Calculated properties

covellite CuS
functional: the RPA on a reaction (on r²SCAN's orbitals, with some energies from r²SCAN)
remark: from its rivals
RPA-calculated mean Li half-cell voltage on discharge to 0.05 V: 1.66 V

hexagonal Sr₃(BO₃)P (space group P6₃/mmc, #194)
functional: an estimate of Ce³⁺'s light (r²SCAN+U ΔSCF and a learned potential's force constants, scaled to measurement)
estimated photon energy of 5d → 4f emission from trivalent cerium: 2.52 eV

LuAgAu₃ (space group I4/m, #87), disordered solid solution
functional: r²SCAN
ΔE_mix: -33.6 meV atom⁻¹
enthalpic interaction parameter: -0.224 eV per shared site
calculated density: 15.63 g/cm³
relative volume of mixing ΔV_mix/V_Vegard: 0.0 %

amorphous Zr₀.₆Al₀.₄O₁.₁N₀.₄₇/GaN insulator-semiconductor interface
functional: r²SCAN with hybrid band edges
remark: a learned potential made the glass
valence band offset (barrier for holes from the semiconductor into the insulator): 0.128 eV

rhombohedral Sc₂HfRh₄Zn (space group R3̄m, #166)
functional: r²SCAN
main component Vzz of the EFG tensor at Sc: 0.46 ×10²¹ V/m²
ηQ(Sc): 0.00
unsigned quadrupole coupling constant (QCC) of Sc: 2.45 MHz
position of the highest-frequency peak in the scandium NQR spectrum: 0.525 MHz
main component Vzz of the EFG tensor at Hf: 1.08 ×10²¹ V/m²
ηQ(Hf): 0.00

triclinic Ge₅Si₁₁(001) surface (space group P1, #1), Si termination above Ge, Si and Ge, from the bulk band edges
functional: r²SCAN
surface ionization potential (IP): 4.85 eV

cubic perovskite BaNbO₃
functional: rMS-RPBEl
volume per atom: 14.0 Å^3/atom
observed: volume = 13.18 Å³/atom (diffraction)

rhombohedral Cd₆ZnTe₇ (space group R3m, #160)
functional: Stillinger-Weber (force field)
wavenumber of the lowest-lying optical phonon at the Brillouin zone centre (negative if imaginary): 20.98 cm-1

orthorhombic Ba₃SnO (space group Imma, #74)
functional: r²SCAN+rVV10
shear modulus G: 26.8 GPa
elastic modulus: 66.4 GPa
negative ratio of transverse to axial strain: 0.24
calculated density: 5.65 g/cm³
bulk modulus (K): 42.3 GPa
Ranganathan–Ostoja-Starzewski anisotropy index: 0.02

NiIrCl5 (space group P-3)
functional: r²SCAN+U+rVV10
largest site-resolved magnetic moment: 1.67 Bohr magnetons
magnetic polarization J: 0.00 T
energy gain of the FM state over the most stable alternative spin configuration: -1 meV per magnetic atom

tetragonal MgAlSi (space group P4/nmm, #129)
functional: r²SCAN
unsigned quadrupole coupling constant (QCC) of Al: 0.325 MHz
position of the highest-frequency peak in the aluminum NQR spectrum: 0.097 MHz
main component Vzz of the EFG tensor at Si: -0.62 ×10²¹ V/m²
ηQ(Si): 0.00

hexagonal ZrTiInC(101̄1) surface (space group P6₃mc, #186)
functional: PBEsol
surface energy per unit area: 2.01 J/m²

Pnma NiSi(001) on I4/mmm Sr2ZnN2(001)
functional: r²SCAN+rVV10
remark: this method failed a lab check: work of separation
work per unit area to separate the interface into two free surfaces: 1.65 J/m²

cubic ZrTaNbIr (space group F4̄3m, #216)
functional: r²SCAN
R(450 nm): 62 %
R(550 nm): 60 %
R(633 nm): 57 %
R(650 nm): 59 %

C13H13IO4S (space group P-1)
functional: r²SCAN+rVV10
main component Vzz of the EFG tensor at S: -20.1 ×10²¹ V/m²
ηQ(S): 0.24
unsigned quadrupole coupling constant (QCC) of S: 33.7 MHz
position of the highest-frequency peak in the sulfur NQR spectrum: 17.0 MHz
main component Vzz of the EFG tensor at I: 107 ×10²¹ V/m²
ηQ(I): 0.06

orthorhombic AgInS₂, In-on-Ag antisite defect, defect formation energy minimized over growth conditions
functional: r²SCAN with HSE06 band edges
formation energy (charge +2, Fermi level at VBM): -1.29 eV
formation energy (charge 0, Fermi level at VBM): 1.58 eV